Simulation summary

1. AgTlSe₂ in P-31m, #162: PBE0 atomic volume 43.1 Å³ per atom [expt.: volume 28.01 Å³/atom (diffraction)]
2. SnCaF₄ in P4/mmm, #123: r²SCAN atomic volume 14.9 Å³ per atom
3. HfZrIr2As2 in P-4m2: PBEsol+U atomic volume 18.7 Å³ per atom
4. CaIrPtGe2 in P4/nmm: HSE12s atomic volume 18.2 Å³ per atom
5. barium metatantalate (BaTa₂O₆) in Pbam, #55: r²SCAN atomic volume 13.9 Å³ per atom
6. SnLa in Pm-3m, #221: BEEF-vdW atomic volume 31.7 Å³ per atom
7. Ca2PdPt5Al4 in Cmmm: PET-OMat-S (machine-learned potential) atomic volume 18.0 Å³ per atom
8. Li₂WO₆Te in P2₁/c, #14: PBE+U atomic volume 12.7 Å³ per atom [expt.: volume 12.21 Å³/atom (293 K, diffraction)]
9. ZnPd₂Fe in I4/mmm, #139, parallel spin configuration: rVV10 atomic volume 14.5 Å³ per atom
10. Li2CdSnBr6 in R3, -0.75% biaxial strain in the (10-10) plane: MACE-MPA-0 (machine-learned potential) atomic volume 28.4 Å³ per atom
11. In₂PdNa₂O₆ in C2/m, #12: r²SCAN atomic volume 13.1 Å³ per atom
12. CaMg4Si2 in P42/mnm: r²SCAN atomic volume 21.6 Å³ per atom
13. BiMgBaF in P4/nmm, #129: GGA-PBEsol atomic volume 26.1 Å³ per atom
14. CoMg₃La in P2₁/m, #11: r²SCAN atomic volume 22.4 Å³ per atom
15. InAl₂P₃ in P3m1, #156: PBEsol+D3 atomic volume 21.9 Å³ per atom
16. MnZn₃S₄ in P-4m2, #115: r²SCAN atomic volume 20.0 Å³ per atom
17. phase III nitrate of potash, +0.5% (10-10) biaxial strain: CHGNet 0.3.0 (machine-learned potential) atomic volume 16.7 Å³ per atom [expt.: unstrained KNO3 (R3m): volume 15.92 Å³/atom (diffraction)]
18. SnScRbI₆ in P312, #149: r²SCAN+rVV10 atomic volume 44.7 Å³ per atom
19. Th₂BaO₅ in P2₁/c, #14, NSP calculation: HSE atomic volume 15.6 Å³ per atom
20. La2Mn2O3Se2 in I4/mmm: r²SCAN atomic volume 18.0 Å³ per atom
21. FeCaSb₂O₆ in R3, #146: r²SCAN atomic volume 13.8 Å³ per atom
22. Zn₁₀Pt₁₅Mg₂₄ in R3m, #160: r²SCAN atomic volume 17.1 Å³ per atom
23. CoTeI in Pmmn, #59: r²SCAN+rVV10 atomic volume 26.2 Å³ per atom
24. Pt₂NbLi in P4/mmm, #123: LDA atomic volume 13.9 Å³ per atom